According to PET-OMat-S (machine-learned potential), NiZnAs (Pmn21) has a bulk elastic modulus of 98 GPa. According to DFT (r2SCAN), Ca4HoO10B3 (Cm) (remark: signs depend on the cell's orientation) has a r53 of 0.73 pm/V, a r13 of 0.73 pm/V, a r23 of -0.65 pm/V and a r51 of 0.45 pm/V. According to DFT (r2SCAN), La5Sn3Cl (P63/mcm) has a computed electronic band gap of 0.00 eV. According to r²SCAN+rVV10 with HSE06 band edges, antisite Se on the Cd sublattice (SeCd) in ordered CdTe0.5Se0.5 (P-4m2) (optimal growth conditions for forming the defect) (remark: further charges may be stable) has a formation energy in the +2 charge state with the Fermi level at the valence band maximum of 1.71 eV, a formation energy in the +1 charge state with the Fermi level at the valence band maximum of 1.65 eV and a formation energy in the 0 charge state with the Fermi level at the valence band maximum of 1.82 eV. According to r²SCAN+rVV10, EuAu2Cl8 (europium gold chloride) (I422) has an electric field gradient Vzz at Cl of 25.7 ×10²¹ V/m² and a η of the EFG at Cl of 0.24. At the DFT (r2SCAN) level, montebrasite (LiAlPO5H) shows a static dielectric constant κ of 6.9. According to r²SCAN with HSE06 band edges, an O self-interstitial (O_i) in Bi2Si3O9 (P63/m) (remark: further charges may be stable) has a transition level ε(1-/2-) measured from the VBM of 2.69 eV and a transition level ε(1-/2-) measured down from the CBM of 2.40 eV. At the hybrid DFT (HSE06) level, TlSbO2 (C2/c) shows a computed electronic band gap of 1.78 eV. At the DFT (r2SCAN) level, Dy3CuSnS7 (dysprosium copper tin sulfide) (P63) shows a shortest Cu–S distance of 2.21 Å, a shortest Sn–S distance of 2.38 Å and a shortest Dy–S distance of 2.72 Å. At the DFT (r2SCAN) level, the (001) surface plane of UMn2Ge2 (uranium manganese germanide) (I4/mmm) (outermost layer U, subsurface Ge and, on the other side, outermost layer Ge, subsurface Mn) shows a surface energy averaged over both terminations of 1.66 J/m² and an isotropic part of the mean tensile surface stress of -0.2 N/m. According to HSE06+SOC, mobile holes (h⁺) in BaZnCO3F2 (P63/m) (remark: The holes are so heavy that they may hop rather than move in bands, which the calculation assumes) has a Seebeck coefficient (1e+18 cm⁻³ doping, 300 K) of 842 μV K⁻¹, a Seebeck coefficient (1e+19 cm⁻³ doping, 300 K) of 644 μV K⁻¹, a Seebeck coefficient (1e+20 cm⁻³ doping, 300 K) of 445 μV K⁻¹ and a Seebeck coefficient (1e+21 cm⁻³ doping, 300 K) of 246 μV K⁻¹. At the r²SCAN+rVV10 with HSE06 band edges level, a bilayer with MgCl2 on top of Bi2Se3 (remark: this method failed a lab check: barrier for holes) shows a band offset VBM(Bi2Se3) − VBM(MgCl2) of 2.89 eV. At the DD-r²SCANH with spin-orbit coupling level, SrHg3Ti4O12 (R-3) shows a computed electronic band gap of 3.63 eV. At the r²SCAN with HSE06 band edges level, an O vacancy (VO) in X2-lutetium orthosilicate (C2/c) (8f (0.09, 0.49, 0.14), growth conditions giving the lowest defect formation energy) (remark: further charges may be stable) shows a formation energy in the +2 charge state with the Fermi level at the valence band maximum of -5.72 eV, a formation energy in the +1 charge state with the Fermi level at the valence band maximum of -1.79 eV and a formation energy in the 0 charge state with the Fermi level at the valence band maximum of 1.32 eV. According to r²SCAN+rVV10, C32H16CuF12N8Sb2 (P-1) has an electric field gradient Vzz at Cu of -4.93 ×10²¹ V/m², a η of the EFG at Cu of 0.01, an absolute value of the nuclear quadrupole coupling constant of copper of 26.2 MHz, a highest Cu NQR frequency of 13.1 MHz, an electric field gradient Vzz at Sb of -0.99 ×10²¹ V/m² and a η of the EFG at Sb of 0.88. At the DFT (r2SCAN) level, MgRuAs (magnesium ruthenium arsenide) (P-62m) shows a ratio of absorption cross-section to particle volume for a small sphere suspended in water at wavelengths of 400 to 700 nm of 17 μm²/μm³ and a ratio of absorption cross-section to particle volume for a small sphere suspended in water at wavelengths of 700 to 1350 nm of 5.6 μm²/μm³. At the DFT (r2SCAN) level, the Ti-Rh-Ir compound Ti2Rh3Ir3 (Pm) shows a Bader partial charge averaged over Ti sites of 1.60 e, a Bader partial charge averaged over Rh sites of -0.38 e and a Bader partial charge averaged over Ir sites of -0.68 e. At the r²SCAN+rVV10 level, MoGe2P6 (P-1) shows a V/N of 17.6 Å³ per atom. According to DFT (r2SCAN), Ti3N (titanium nitride) (R-3c) has an average DOS within approximately ±0.2 eV of the Fermi level of 0.723 states/eV per atom. According to r²SCAN+rVV10, Mg3(TeO3)2Br2 (C2/m) (remark: elastically unstable) has a C44 of -0.3 GPa, a C55 of 25.6 GPa, a C66 of 26.2 GPa, a C15 of -2.8 GPa, a C25 of -7.1 GPa and a C35 of -3.9 GPa. According to hybrid DFT (HSE06), antisite Ba on the Pd sublattice (BaPd) in PdBaTeO6 (P312) (remark: further charges may be stable) has a transition level ε(1-/2-) measured from the VBM of 1.56 eV and a transition level ε(1-/2-) measured down from the CBM of 1.76 eV. According to hybrid DFT (HSE06), the (10-10) surface plane of Rh-Pd compound Rh2Pd7 (P-31m) (d_slab = 12.3 Å) has a computed electronic band gap of 0.00 eV. According to hybrid DFT (HSE06), GaCsHP3O10 (C2) has a computed direct gap Eg^dir of 6.95 eV and a computed band gap with SOC of 6.88 eV. At the DFT (r2SCAN) level, V2PtC (vanadium platinum carbide) (R-3m) shows a 3d-projected local density of states at the Fermi level per eV per vanadium atom of 0.80, a 5d-projected local density of states at the Fermi level per eV per platinum atom of 0.38 and a 2p-projected local density of states at the Fermi level per eV per carbon atom of 0.043. At the HISS level, neutral antisite Ni on the Sc sublattice (NiSc) in Sc-Pd-Ni compound ScPd2Ni (P4/mmm) (supercell of 32 atoms) (remark: doubtful: the cells may be in different spin or electronic states, so their differences needn't come from the stated change) shows an average DOS within approximately ±0.4 eV of the Fermi level of 0.182 states/eV per atom, a spin polarization near EF of -26.69 %, a net spin magnetization integrated over the cell of 8.088 Bohr magnetons and a maximum atom-resolved spin moment of 1.032 Bohr magnetons. At the DFT (r2SCAN) level, zinc orthotitanate (C2) shows a distance to the convex hull of 17 meV per atom, a cohesive energy (E_coh) of 5.07 eV/atom and a ρ of 5.34 g/cc. In experiments on Zn2TiO4 (spinel, Fd-3m), the density is 5.32 g/cm³ (X-ray density). According to DFT (r2SCAN), the Zr-Al-Sn compound Zr5AlSn2 (I4/mcm) has a shortest Al–Al bond length of 2.77 Å, a shortest Zr–Zr bond length of 2.77 Å, a shortest Zr–Al distance of 2.91 Å and a shortest Zr–Sn distance of 2.95 Å. According to DFT (r2SCAN), the V-Fe-Zn compound VFeZn (P3m1) has an ωp of 3.97 eV, a vF,rms of 3.80 ×10⁵ m/s, an electrical resistivity times electron MFP of 12.8 ×10⁻¹⁶ Ω m², a minimum plasma energy ħω_p of 3.62 eV, a Drude plasma energy (maximum over directions) of 4.58 eV and a resistivity × MFP along the best axis of 10.5 ×10⁻¹⁶ Ω m². At the DFT (r2SCAN) level, the (110) surface plane of Ca-Sn compound CaSn (Cmcm) (outermost layer Ca, subsurface Sn) shows a direction-averaged surface stress (tensile positive) of 0.1 N/m. According to G₀W₀@r²SCAN, Al8GeO14 (Pmc21) has a computed Eg (G0W0) of 5.51 eV. At the r²SCAN+rVV10 level, α-tin(II) selenide shows a Ps of 0.0 μC/cm2. At the r²SCAN+rVV10 level, EuGa2Se4 (europium gallium selenide) (Cccm) shows a V/N of 25.9 Å³ per atom. As measured, EuGa2Se4 (Fddd) has a volume of 26.18 Å³/atom (diffraction).